Cs2Se5 (C2/m, monoclinic) | GGA-PBEsol (remark: without LO-TO splitting) | ω_max(Γ) 244 cm⁻¹
MnW2Se2S4(100) surface (Pc, monoclinic), S termination above W, S and Se, from the bulk band edges | r2SCAN+rVV10 | surface EA 4.54 eV
Mg2Cd8Sb3As17 (C2, monoclinic) | r2SCAN+rVV10 | shear modulus of elasticity 21 GPa | Young's modulus (Y) 53 GPa
Ca2Al2Sn2O9 (Pbcn), Ga on Sn's site, in the growth that favours it most | r2SCAN with HSE06 band edges | formation energy at the VBM for charge state +2 0.62 eV | formation energy at the VBM for charge state 0 1.57 eV | formation energy at the VBM for charge state -1 3.26 eV
C14H12CoN2O10 (P-1, triclinic) | r2SCAN+rVV10 | mean N Bader volume 12.5 Å^3 | mean H Bader volume 3.5 Å^3 | mean Co Bader volume 9.3 Å^3 | mean C Bader volume 8.3 Å^3 | mean O Bader volume 16.2 Å^3
Hf2FePd (P4/mmm, tetragonal) | r2SCAN meta-GGA | spectral width of the hyperbolic regime 0.00 eV | average imaginary part of the interband relative permittivity (800–2500 nm) 36
HoAlTeO6 (P-31c) | r2SCAN meta-GGA | ab-plane effective electron mass 0.53 m_0 | me* along c 0.72 m_0
Ga7Ge2 (C2/m, monoclinic) | r2SCAN meta-GGA | heat of formation 0.06 eV/atom
Nb2Fe3Zn (P6_3/mmc, hexagonal) | r2SCAN meta-GGA | normalized volume derivative of the magnetic moment, (V/M)(dM/dV) 1.56 | bulk modulus −V(∂P/∂V) 166 GPa
CoMgIn3 (Pm-3m) | HSE06 hybrid DFT | DOS within ~0.4 eV of EF 0.387 states/eV per atom | elastic constant C11 138.9 GPa | elastic constant C12 15.68 GPa | elastic constant C44 -4.10 GPa | maximum zone-centre vibrational frequency of the computational cell 287.8 cm⁻¹
germanium oxide (I-4m2, tetragonal) | r2SCAN meta-GGA (remark: signs depend on the cell's orientation) | SHG coefficient d31 -1.82 pm/V
Cu4AgZn5 (P4/mmm) | r2SCAN meta-GGA | magnetization M 0.00 μ_B/atom
Ba4B11O20F (Cmc2_1, orthorhombic) | r2SCAN+D3 | volume 12.0 Å3/atom; vs experiment: volume = 12.04 Å³/atom (296 K, diffraction)
AlYO3 on Si | r2SCAN with hybrid band edges (remark: a learned potential made the glass; this method failed its lab check) | electron injection barrier 1.687 eV | hole injection barrier 3.614 eV
BaSrCo4P8 (P4/mmm, tetragonal) | GGA-PBEsol | DOS within ~0.4 eV of EF 0.570 states/eV per atom | ΔE_mix vs. I4/mmm BaCo2P4 and I4/mmm SrCo2P4 3.968 meV per atom
InZn2 (R-3m) | GGA-PBEsol | lowest ω_opt(Γ) (< 0 if imaginary) 113.6 cm⁻¹